First-principles data

## Pd2Pt5P2 in P-1
r2SCAN results
energy above the convex hull: 84 meV atom⁻¹
cohesive energy per atom: 5.12 eV atom⁻¹
total density of states (TDOS) at E_F: 0.48 per eV per atom
band value of the electronic specific heat coefficient: 10.17 mJ/(mol K²)
mass density: 15.15 g/cm3
DFT+SOC formation energy: -0.271 eV atom⁻¹

## GaO (gallium(II) oxide) in Immm
r2SCAN results
constant-volume heat capacity (Cv, 50 K): 6.2 J/(mol K)
constant-volume heat capacity (Cv, 100 K): 17.0 J/(mol K)
constant-volume heat capacity (Cv, 200 K): 32.2 J/(mol K)
constant-volume heat capacity (Cv, 298 K): 39.8 J/(mol K)
constant-volume heat capacity (Cv, 600 K): 46.8 J/(mol K)
constant-volume heat capacity (Cv, 1000 K): 48.8 J/(mol K)

## TaCoRh2 in P4/mmm
PBEsol+DMFT results
γ_el: 7.888 mJ/(mol K²)

## Eu(OH)2I in P2_1/m
r2SCAN+rVV10 results
energy above the convex hull: 0.0 meV atom⁻¹
cohesive energy per atom: 4.21 eV atom⁻¹
total density of states (TDOS) at E_F: 0.75 per eV per atom
band value of the electronic specific heat coefficient: 10.56 mJ/(mol K²)
mass density: 5.84 g/cm3
DFT+SOC formation energy: -1.854 eV atom⁻¹

## Ti5Fe4Pd in P4/mmm
r2SCAN results
energy above the convex hull: 9 meV atom⁻¹
cohesive energy per atom: 4.90 eV atom⁻¹
total density of states (TDOS) at E_F: 0.66 per eV per atom
band value of the electronic specific heat coefficient: 15.5 mJ/(mol K²)
mass density: 6.83 g/cm3

## Ca3Cr2Si3O12 in Ia-3d
r2SCAN+U results
equilibrium volume at 300 K: 10.94 Å^3/atom
ρ(300 K): 3.80 g/cm3
static-lattice bulk modulus: 161 GPa
bulk modulus B at 0 K: 156 GPa
bulk modulus B at 300 K: 155 GPa
constant-pressure heat capacity at 300 K: 342 J/(mol K)
expt.: volume = 10.79 Å³/atom (diffraction), density = 3.83 g/cm³ (uvarovite (garnet)), bulk modulus = 162 GPa (uvarovite, adiabatic)

## La8Pd5Pt in I-4
r2SCAN results
energy above the convex hull: 28 meV atom⁻¹
cohesive energy per atom: 4.90 eV atom⁻¹
total density of states (TDOS) at E_F: 1.04 per eV per atom
band value of the electronic specific heat coefficient: 34.3 mJ/(mol K²)
mass density: 7.87 g/cm3
DFT+SOC formation energy: -0.774 eV atom⁻¹

## Sr2MgZn6 in P-3m1
r2SCAN results
energy above the convex hull: 74 meV atom⁻¹
cohesive energy per atom: 1.73 eV atom⁻¹
total density of states (TDOS) at E_F: 0.49 per eV per atom
band value of the electronic specific heat coefficient: 10.44 mJ/(mol K²)
mass density: 5.09 g/cm3

## HfTi2Ga in P4/mmm
r2SCAN results
energy above the convex hull: 74 meV atom⁻¹
cohesive energy per atom: 4.94 eV atom⁻¹
total density of states (TDOS) at E_F: 0.74 per eV per atom
band value of the electronic specific heat coefficient: 7.00 mJ/(mol K²)
mass density: 8.16 g/cm3
DFT+SOC formation energy: -0.300 eV atom⁻¹

## CrF4 (chromium(IV) fluoride) in C2/c
r2SCAN+U+rVV10 results
constant-volume heat capacity (Cv, 50 K): 15.5 J/(mol K)
constant-volume heat capacity (Cv, 100 K): 43.5 J/(mol K)
constant-volume heat capacity (Cv, 200 K): 79.0 J/(mol K)
constant-volume heat capacity (Cv, 298 K): 97.0 J/(mol K)
constant-volume heat capacity (Cv, 600 K): 116.0 J/(mol K)
constant-volume heat capacity (Cv, 1000 K): 121.5 J/(mol K)

## Ba2La2ZnW2O12 in R-3
a learned potential, quasi-harmonic to first order, at constant pressure, on a structure that the potential relaxed and DFT didn't results
heat capacity at constant pressure at 300 K by a learned potential: 384 J/(mol K)

## AgZnF6 in R-3
r2SCAN results
phonon entropy at 50 K: 16.8 J/(mol K)
phonon entropy at 100 K: 59.2 J/(mol K)
phonon entropy at 200 K: 142.4 J/(mol K)
phonon entropy at 298 K: 206.4 J/(mol K)
phonon entropy at 600 K: 334.4 J/(mol K)
phonon entropy at 1000 K: 433.6 J/(mol K)

## Sc3TlB in Pm-3m
r2SCAN results
constant-volume heat capacity (Cv, 50 K): 38.5 J/(mol K)
constant-volume heat capacity (Cv, 100 K): 70.5 J/(mol K)
constant-volume heat capacity (Cv, 200 K): 99.5 J/(mol K)
constant-volume heat capacity (Cv, 298 K): 111.0 J/(mol K)
constant-volume heat capacity (Cv, 600 K): 121.0 J/(mol K)
constant-volume heat capacity (Cv, 1000 K): 123.0 J/(mol K)

## HfAuAl in F-43m
r2SCAN results
lowest zone-centre optic mode frequency (negative when imaginary): 163.2 cm^-1
α_V/3 (300 K): 7.122 ppm/°C
overall Grueneisen parameter (T = 300 K): 1.530
heat capacity at 300 K under constant pressure: 70.65 J/(mol K)
entropy at 298.15 K: 99.96 J/(mol K)

## Y10TiB16O3 in P-3m1
r2SCAN, harmonic, at constant volume results
r2SCAN harmonic phonon heat capacity at 298 K: 552 J/(mol K)

## tetragonal dizinc titanate (Zn2TiO4)
r2SCAN, quasi-harmonic to first order, at constant pressure, with the electrons' part, if any results
C_p(300 K) from r2SCAN: 139.3 J/(mol K)
expt.: Zn2TiO4 (Fd-3m): heat capacity = 32.821 cal/(mol K) (298 K)

## LaCu in Cmcm
r2SCAN results
energy above the convex hull: 14 meV atom⁻¹
cohesive energy per atom: 4.06 eV atom⁻¹
total density of states (TDOS) at E_F: 0.75 per eV per atom
band value of the electronic specific heat coefficient: 3.54 mJ/(mol K²)
mass density: 6.73 g/cm3

## Co6NiPd in Pm
PBEsol+DMFT results
γ_el: 143.76 mJ/(mol K²)

## Fe2InSi in P4/mmm, in the Fe2AlSi lattice
PBEsol+DMFT results
γ_el: 17.072 mJ/(mol K²)

## CoCuInSb in Pmn21
PBEsol+DMFT results
γ_el: 6.716 mJ/(mol K²)

## NaSn2I5 in Cmcm
a learned potential, harmonic, at constant volume, on a structure that the potential relaxed and DFT didn't results
constant-volume heat capacity C_V at 298 K (MLIP, harmonic approximation): 196.8 J/(mol K)

## Ca3Al2As4 in C2/c
r2SCAN results
phonon entropy at 50 K: 27.0 J/(mol K)
phonon entropy at 100 K: 93.6 J/(mol K)
phonon entropy at 200 K: 207.9 J/(mol K)
phonon entropy at 298 K: 288.0 J/(mol K)
phonon entropy at 600 K: 438.3 J/(mol K)
phonon entropy at 1000 K: 551.7 J/(mol K)

## MnCoNi4 in Pmmm
r2SCAN results
energy above the convex hull: 87 meV atom⁻¹
cohesive energy per atom: 4.48 eV atom⁻¹
total density of states (TDOS) at E_F: 0.85 per eV per atom
band value of the electronic specific heat coefficient: 12.00 mJ/(mol K²)
mass density: 8.73 g/cm3

## ordered MgTe0.5S0.5 in I-42d
r2SCAN+rVV10 results
phonon entropy at 50 K: 8.2 J/(mol K)
phonon entropy at 100 K: 21.8 J/(mol K)
phonon entropy at 200 K: 45.4 J/(mol K)
phonon entropy at 298 K: 62.8 J/(mol K)
phonon entropy at 600 K: 95.8 J/(mol K)
phonon entropy at 1000 K: 121.0 J/(mol K)

## MgZrFe4 in F-43m
r2SCAN results
energy above the convex hull: 71 meV atom⁻¹
cohesive energy per atom: 4.38 eV atom⁻¹
total density of states (TDOS) at E_F: 1.10 per eV per atom
band value of the electronic specific heat coefficient: 15.60 mJ/(mol K²)
mass density: 6.49 g/cm3

## RhPt4, (110) film, t_film ≈ 9 Å, surface ∥ parent {210}_cubic
PBEsol+DMFT results
γ_el: 24.625 mJ/(mol K²)

## MgZrZnSn in Pmmm
r2SCAN results
energy above the convex hull: 65 meV atom⁻¹
cohesive energy per atom: 3.37 eV atom⁻¹
total density of states (TDOS) at E_F: 0.30 per eV per atom
band value of the electronic specific heat coefficient: 2.80 mJ/(mol K²)
mass density: 6.36 g/cm3
DFT+SOC formation energy: -0.339 eV atom⁻¹

## Cs12O3Cl5 in P-62m
r2SCAN+rVV10 results
energy above the convex hull: 32 meV atom⁻¹
cohesive energy per atom: 2.91 eV atom⁻¹
total density of states (TDOS) at E_F: 0.10 per eV per atom
band value of the electronic specific heat coefficient: 4.6 mJ/(mol K²)
mass density: 4.00 g/cm3

## CaIrGa4 in Cmcm
r2SCAN results
energy above the convex hull: 76 meV atom⁻¹
cohesive energy per atom: 3.95 eV atom⁻¹
total density of states (TDOS) at E_F: 0.36 per eV per atom
band value of the electronic specific heat coefficient: 5.04 mJ/(mol K²)
mass density: 7.74 g/cm3
DFT+SOC formation energy: -0.515 eV atom⁻¹

## BaLa2Cu6 in P6/mmm
r2SCAN results
energy above the convex hull: 54 meV atom⁻¹
cohesive energy per atom: 3.79 eV atom⁻¹
total density of states (TDOS) at E_F: 0.57 per eV per atom
band value of the electronic specific heat coefficient: 12.06 mJ/(mol K²)
mass density: 6.76 g/cm3

## Fe2CoPt9 in P4/mmm
r2SCAN results
energy above the convex hull: 0.0 meV atom⁻¹
cohesive energy per atom: 5.68 eV atom⁻¹
total density of states (TDOS) at E_F: 0.77 per eV per atom
band value of the electronic specific heat coefficient: 21.7 mJ/(mol K²)
mass density: 18.27 g/cm3
DFT+SOC formation energy: -0.225 eV atom⁻¹

## Ta2Co in I4/mcm
PBEsol+DMFT results
γ_el: 5.880 mJ/(mol K²)